1. monoclinic RbAsSe3 [P2_1, #4]: r2SCAN+rVV10 formation enthalpy -0.59 eV per atom
2. trigonal RbMgAsCl6 [P312, #149]: r2SCAN+rVV10 formation enthalpy -1.62 eV per atom
3. monoclinic SnGe2Te3 [Cm, #8]: PET-OMat-S (machine-learned potential) formation enthalpy -0.16 eV per atom
4. orthorhombic Sn3SSeTe [Imm2, #44]: AM05 (remark: doubtful: it includes the strain energy of another functional's geometry) formation enthalpy -0.33 eV per atom
5. tetragonal Sc-Zr-Ru-In compound ScZrRuIn [P4mm, #99]: BEEF-vdW formation enthalpy -0.51 eV per atom
6. cubic Ca-Ga-Al compound Ca4GaAl [F-43m, #216]: r2SCAN formation enthalpy -0.28 eV per atom
7. Ta5Nb4 [I4/mmm]: OFR2 (remark: doubtful: it includes the strain energy of another functional's geometry) formation enthalpy 0.00 eV per atom
8. AgBi2PSe2 [I-4m2]: r2SCAN+rVV10 (remark: doubtful: it includes the strain energy of another functional's geometry) formation enthalpy 0.06 eV per atom
9. orthorhombic Ru-Co-Ni compound Ru2CoNi4 [Imm2, #44]: r2SCAN (remark: doubtful) formation enthalpy 0.14 eV per atom
10. monoclinic C16H16 [P2_1/c, #14]: r2SCAN+rVV10 formation enthalpy -0.07 eV per atom
11. pyrochlore yttrium dititanate: HSE06+D3 formation enthalpy -3.57 eV per atom; vs measured: formation enthalpy = -3870 kJ/mol (powder, 298.15 K, oxide melt solution calorimetry)
12. La4CS3 [P2/c]: r2SCAN formation enthalpy -1.91 eV per atom